First-principles data

With r2SCAN+rVV10 with HSE06 band edges, we obtain for the In2O3(100)/Si2N2O(110) heterojunction a valence band discontinuity ΔEv (positive if higher in In2O3) of -1.48 eV and a conduction band discontinuity ΔEc (positive if higher in In2O3) of -5.53 eV.
With r2SCAN+rVV10 shifted to the HSE06 gap, we obtain for C6H8ClN3O5 (space group P-1) a static refractive index n(0) of 1.74, a high-frequency dielectric constant of 3.03, a real part of the complex refractive index at 589 nm of 1.79, an optical birefringence (λ → ∞) of 0.356, a birefringence (λ = 589 nm) of 0.411 and a νd of 22.
Calculations on Ag3Au2Ge (space group Imma) with r2SCAN meta-GGA yield a main component Vzz of the EFG tensor at Ge of -9.81 ×10²¹ V/m², a Ge quadrupolar asymmetry parameter ηQ of 0.51, an abs(CQ) for Ge of 46.5 MHz and a maximum germanium nuclear quadrupole resonance (NQR) frequency of 7.58 MHz.
Calculations on monoclinic BaAuAgSnGe (space group C2) with GGA-PBEsol yield a calculated VBM–CBM gap of 0.0 eV.
With r2SCAN+U, we obtain for monoclinic MnFeO4 (space group P2/c) a compression modulus of 204 GPa.
Calculations on tetragonal CdS (space group P4_2/mnm) with r2SCAN+rVV10 (remark: without LO-TO splitting) yield a maximum zone-center phonon frequency (no LO-TO splitting) of 318 1/cm. When CdS (F-43m) is measured, the highest zone-centre phonon is 246 cm⁻¹ (film, 4.1 nm, 100 K, in situ resonant Raman).
With r2SCAN meta-GGA, we obtain for tetragonal Ti2NbRu (space group P4/mmm) a mean atoms-in-molecules (AIM) basin volume for Ti of 10.6 Å^3, a mean atoms-in-molecules (AIM) basin volume for Nb of 21.5 Å^3 and a mean atoms-in-molecules (AIM) basin volume for Ru of 21.1 Å^3.
With r2SCAN meta-GGA, we obtain for orthorhombic SrAl2S4 (space group Fddd) (calculated at 300 K) a lattice thermal conductivity κL in the a direction of 4.1 W/mK, a lattice thermal conductivity κl in the b direction of 3.3 W/mK and a lattice thermal conductivity κl in the c direction of 1.9 W/mK.
With r2SCAN+D3, we obtain for InNbO4 (space group P2/c) a volume of 12 Å³/atom. As measured, it has a volume of 11.96 Å³/atom (diffraction).
With r2SCAN+rVV10, we obtain for non-crystalline C-H (41 at.% H, balance C, ρ = 1.643 g/cm³) (remark: a learned potential made the glass; this method failed its lab check; its conductivities tend to be low) a harmonic (Allen-Feldman) thermal conductivity at 600 K of 1.22 W/mK.
With DFT-LDA, we obtain for Ni2SnS4 (space group Fd-3m) a near-Fermi-level density of states (DOS, window half-width ≈ 0.4 eV) of 0.671 states/eV per atom, an isotropic shear modulus μ (Hill approximation) of 13.86 GPa, a Hill-averaged Young's modulus of 39.82 GPa, a C11 of 107.5 GPa, a C12 of 102.1 GPa and a C44 of 34.23 GPa.
With r2SCAN shifted to the HSE06 gap, we obtain for Ag2MgF4 (space group Cmmm) a lowest photon energy with direct absorption coefficient α_dir ≥ 1 μm⁻¹ of 3.86 eV, a calculated onset–gap separation (E_onset − E_gap) of 0.62 eV, a lowest photon energy with direct absorption coefficient α_dir ≥ 10 μm⁻¹ of 6.07 eV, an absorption coefficient at 589 nm from direct transitions of 0.00 per μm and an ideal solar conversion efficiency of a 0.5 micron thick PV cell without phonon-assisted absorption of 0.6 %.
Calculations on PtSe2(0001)/tetragonal GeO2(110) with r2SCAN+rVV10 yield a shortest film–substrate distance of 2.93 Å and an interface dipole barrier of -0.811 eV.
With r2SCAN meta-GGA, we obtain for orthorhombic perovskite YGaO3 a mean on-site interatomic force constant (IFC) for Y of 231 N/m, a mean on-site interatomic force constant (IFC) for Ga of 276 N/m and a mean on-site interatomic force constant (IFC) for O of 195 N/m.
Calculations on a Hg monovacancy in orthorhombic HgCd3Se4 (space group Pmn2_1) with r2SCAN+rVV10 with HSE06 band edges (remark: further charges may be stable) yield a charge-state transition level (−/2−) referenced to the VBM of 0.65 eV and a charge-state transition level (−/2−) under the CBM of 0.49 eV.
Calculations on tetragonal Ti4IrSb2 (space group I4/mcm) with r2SCAN meta-GGA yield a volume of 20 Å³/atom.
With r2SCAN+rVV10, we obtain for monoclinic C6H6N2O4 (space group Pc) a formation energy per atom of -0.5 eV/atom.
Calculations on La2Pd4InAl3 (space group P-4m2) with r2SCAN meta-GGA yield an absorption cross section per unit volume of a small sphere in water from 400 to 700 nm of 31 μm²/μm³ and an absorption cross section per unit volume of a small sphere in water from 700 to 1350 nm of 4.8 μm²/μm³.
Calculations on an As monovacancy paired with substitutional Se on the As site in zinc blende GaAs (space group F-43m) with r2SCAN meta-GGA (remark: Se_As–v_As can rearrange into a lower defect; v_As can rearrange into a lower defect) yield a pair binding energy for (Se(As)-V(As))[2+] from Se(As)[+] + V(As)[+] (positive = bound) of -0.06 eV.
With r2SCAN meta-GGA, we obtain for LaY2Ag6 (space group P6/mmm) a partial DOS of La 5d states at EF per eV and La atom of 1.53, a partial DOS of La 4f states at EF per eV and La atom of 0.18, a partial DOS of Y 4d states at EF per eV and Y atom of 1.27 and a partial DOS of Ag 4d states at EF per eV and Ag atom of 0.046.
Calculations on monoclinic FePaV2O8 (space group Cm) with r2SCAN+U yield a magnetic moment of 0.2 μB per atom.
Calculations on Al0.75Ga0.25N/Al0.9375Ga0.0625N on Al0.9375Ga0.0625N(0001) with HSE06 + spin-orbit coupling yield a conduction band discontinuity ΔEc (positive if higher in Al0.9375Ga0.0625N) of 0.317 eV, a calculated bandgap of Al0.75Ga0.25N of 5.013 eV and a calculated bandgap of Al0.9375Ga0.0625N of 5.440 eV.
Calculations on Sc4IrCu2Ga (space group R-3m) with r2SCAN meta-GGA yield a mean atoms-in-molecules (AIM) charge on Sc of 1.52 e, a mean atoms-in-molecules (AIM) charge on Ir of -2.45 e, a mean atoms-in-molecules (AIM) charge on Cu of -1.08 e and a mean atoms-in-molecules (AIM) charge on Ga of -1.48 e.
Calculations on triclinic Nb3S5(001) surface (space group P1) (S termination above S, Nb and S) with r2SCAN meta-GGA yield a vacuum work function of 5.2 eV.